Calculations on CaBiBS4 (No. 12) with mBJ yield a computed bandgap energy of 2.77 eV. With r2SCAN shifted to the HSE06 gap, we obtain for AcOsH5 (Cmcm) a computed absorption onset relative to the band gap of 0.01 eV, an optical absorption edge at 10 μm⁻¹ (direct transitions only) of 2.70 eV, a linear absorption coefficient (direct transitions, 589 nm) of 0.00 per μm and an ideal solar cell efficiency for a 0.5 μm thick absorber with direct absorption only of 9.9 %. With r2SCAN, we obtain for CTGS (CTGS) a frequency of the strongest Raman-active phonon of 622 1/cm, a % of total integrated Raman intensity in the dominant peak of 27, a Raman efficiency (strongest line) of 47 ×10⁻⁹ per cm per sr, a total Raman scattering efficiency of 170 ×10⁻⁹ per cm per sr and a mean ε∞ of 3.27. Calculations on Pm-3m CsHgF3(100) on P-62m NaO(10-10) with r2SCAN+rVV10 yield an ideal work of separation (W_sep) of 1.32 J m⁻², a shortest nearest-neighbor distance across the interface of 2.16 Å and an interfacial dipole shift of 1.20 eV. With r2SCAN, we obtain for ruthenium dioxide (No. 60) a size of the O NMR quadrupolar coupling CQ of 2.85 MHz and a highest O NQR frequency of 0.802 MHz. Calculations on Sc3ZrFe (Pnma) with r2SCAN yield a zz component of the Zr electric-field-gradient tensor in its principal axis system of -7.25 ×10²¹ V/m², an EFG asymmetry parameter η at the Zr site of 0.77, a size of the Zr NMR quadrupolar coupling CQ of 30.8 MHz, a highest Zr NQR frequency of 8.47 MHz, a zz component of the Fe electric-field-gradient tensor in its principal axis system of -4.26 ×10²¹ V/m² and an EFG asymmetry parameter η at the Fe site of 0.32. With r2SCAN+rVV10, we obtain for Rb2HgGeBr6 (No. 148) a me* of 0.24 m_0. Calculations on AgScS2 (R3m) with r2SCAN yield an average net Bader charge per Ag atom of 0.52 e, an average net Bader charge per Sc atom of 1.86 e and an average net Bader charge per S atom of -1.19 e. Calculations on CaLaPd2In4 (Amm2) with r2SCAN yield a second-order elastic constant C44 of 19.3 GPa, a second-order elastic constant C55 of 34.3 GPa and a second-order elastic constant C66 of 58.5 GPa. Calculations on Ce on C's site in C (Fd-3m) with DD-RSH-CAM yield a (+2/+1) charge transition level above the VBM of 0.87 eV, a (+2/+1) charge transition level below the CBM of 4.71 eV, a (+1/0) charge transition level above the VBM of 1.53 eV, a (+1/0) charge transition level below the CBM of 4.05 eV, a (0/-1) charge transition level above the VBM of 4.93 eV and a (0/-1) charge transition level below the CBM of 0.64 eV. With r2SCAN, we obtain for Ba3SrSn4O12 (No. 47) a mean Ba Bader volume of 21.6 Å^3, a mean Sr Bader volume of 16.9 Å^3, a mean Sn Bader volume of 9.4 Å^3 and a mean O Bader volume of 13.3 Å^3. Calculations on Th2Se5 (No. 60) with optB88-vdW yield a unit-cell parameter a of 8.046 Å, a b-axis length of 10.761 Å and a c lattice constant of 8.046 Å. When it is measured, a = 7.922, b = 10.716, c = 7.938 Å (diffraction, on the paper's own axes). With PBEsol, we obtain for ScPdCuZn (No. 216) a wavenumber of the lowest-lying optical phonon at the Brillouin zone centre (negative if imaginary) of 108.3 1/cm. With PET-OMat-S (machine-learned potential), we obtain for GaAl3N4 (No. 115) (ε_biax = -1% in the (100) plane) an atomic volume of 10.8 Å^3/atom. With r2SCAN, we obtain for Sr2Pd4AgGa3 (P-4m2) a second-order elastic constant C11 of 106 GPa, a second-order elastic constant C12 of 62.6 GPa, a second-order elastic constant C13 of 84.2 GPa, a second-order elastic constant C33 of 112 GPa, a second-order elastic constant C44 of 25.3 GPa and a second-order elastic constant C66 of 9.9 GPa. With r2SCAN, we obtain for Ti10Sb7 (P-31m) a partial DOS of Ti 3d states at EF per eV and Ti atom of 1.05, a partial DOS of Sb 5s states at EF per eV and Sb atom of 0.008 and a partial DOS of Sb 5p states at EF per eV and Sb atom of 0.081.